Computed values

r²SCAN run on RhNiP in F-43m, No. 216 finished: bulk modulus = 221 GPa
r²SCAN run on rutile HfO₂, under biaxial strain of +2% in the (001) plane finished: lowest optical phonon at the zone centre (negative if imaginary) = 100.1 cm⁻¹, mean lattice thermal conductivity at 300 K = 23.21 W/(m K), lattice thermal conductivity across the c axis at 300 K = 18.49 W/(m K), lattice thermal conductivity along the c axis at 300 K = 32.66 W/(m K), mean lattice thermal conductivity at 300 K with a single isotope of each element = 23.36 W/(m K); vs measured: unstrained HfO2 (phase not stated): thermal conductivity 1.14 W/(m K) (298 to 698 K), thermal conductivity 1.7 W/(m K) (298 K, typical insulator ceramic, specific gravity 9.0), thermal conductivity 1.73 W/(m K) (ceramic)
r2SCAN+rVV10 with HSE06 band edges run on R-3m YOF(0001) on P-3m1 Ge2Sb2Te5(0001) finished: valence offset (film less substrate) = -2.98 eV, conduction offset (film less substrate) = 3.35 eV
r²SCAN run on La₂CdSi₂ in P4/mbm, No. 127 finished: electrons per atom (filled shells, Si 3p) = 3.0, band centre from the Fermi level (filled shells, Si 3p) = -2.25 eV
HSE06+D3(BJ) run on NbS₂ in R-3m, No. 166 finished: volume = 18.3 Å³/atom
PET-OMAD-S (machine-learned potential) run on LaAu4Zn in F-43m finished: shear modulus (Hill average) = 17.04 GPa, Young's modulus (Hill average) = 48.62 GPa, elastic constant C11 = 125.6 GPa, elastic constant C12 = 102.4 GPa, elastic constant C44 = 22.02 GPa, Poisson's ratio (Hill average) = 0.426
HSE06 with spin–orbit coupling run on CuHg₂BS₄ in I-4, No. 82, n-type carriers finished: Seebeck coefficient at 600 K (doping 1e+18 per cm³) = -366 μV/K, Seebeck coefficient at 600 K (doping 1e+19 per cm³) = -183 μV/K, Seebeck coefficient at 600 K (doping 1e+20 per cm³) = -75 μV/K
r²SCAN run on ordered GeAs₀.₂₅P₀.₇₅ in I4mm, No. 107, at 6 GPa finished: lattice constant a = 4.979 Å, lattice constant c = 11.18 Å, density = 5.495 g/cm³, mean distance to the nearest neighbour = 2.368 Å, shortest distance from As to its first shell of neighbours = 2.433 Å, longest distance from As to its first shell of neighbours = 2.537 Å
r²SCAN run on ZnCN₂ in I-42d, No. 122, N(1s) photoemission peak, reference: TiN, in space group 225 finished: binding energy from the valence band top = 396.95 eV, binding energy shift = -0.22 eV, initial state part of the shift = -2.12 eV, screening part of the shift = 1.89 eV
r2SCAN+rVV10 run on Sr₄N₂ICl in R-3m, No. 166 finished: mean Bader basin volume (Sr) = 19.1 Å³, mean Bader basin volume (N) = 23.1 Å³, mean Bader basin volume (I) = 42.5 Å³, mean Bader basin volume (Cl) = 31.7 Å³
r2SCAN+rVV10 run on Fr₂SbCl₅ in I4mm, No. 107 finished: volume = 35.6 Å³/atom
r²SCAN run on Sc₆Al₂N in Fm-3m, No. 225 finished: electrons per atom (filled shells, Sc 3d) = 1.8, band centre from the Fermi level (filled shells, Sc 3d) = -1.71 eV, electrons per atom (filled shells, Al 3p) = 2.8, band centre from the Fermi level (filled shells, Al 3p) = -1.96 eV, electrons per atom (filled shells, N 2p) = 4.2, band centre from the Fermi level (filled shells, N 2p) = -4.81 eV
HSE run on MnTe in Pnma, No. 62 finished: calculated least direct gap = 2.80 eV, calculated band gap with spin-orbit coupling = 2.64 eV; vs measured: MnTe (NiAs type, P63/mmc): smallest direct gap 1.3 eV (approximate); MnTe (P63/mmc): band gap 1.3 eV (roughly, an indirect gap, at liquid-helium temperature, on a bulk sample)
HSE run on Mg₆(NO₃)(OH)₇F₄ in P2₁, No. 4 finished: calculated band gap = 3.45 eV
r2SCAN+rVV10 run on Cu₂TeBr in P4mm, No. 99 finished: interband ε2 (3 eV) = 1.5, interband ε2 (5 eV) = 5.4
r2SCAN with HSE06's shift run on amorphous Hf₀.₄₈Nb₀.₃₁Zr₀.₂₁O₂.₁₅₅ (remark: a learned potential made the glass) finished: calculated Tauc gap = 4.442 eV, refractive index at 633 nm = 2.143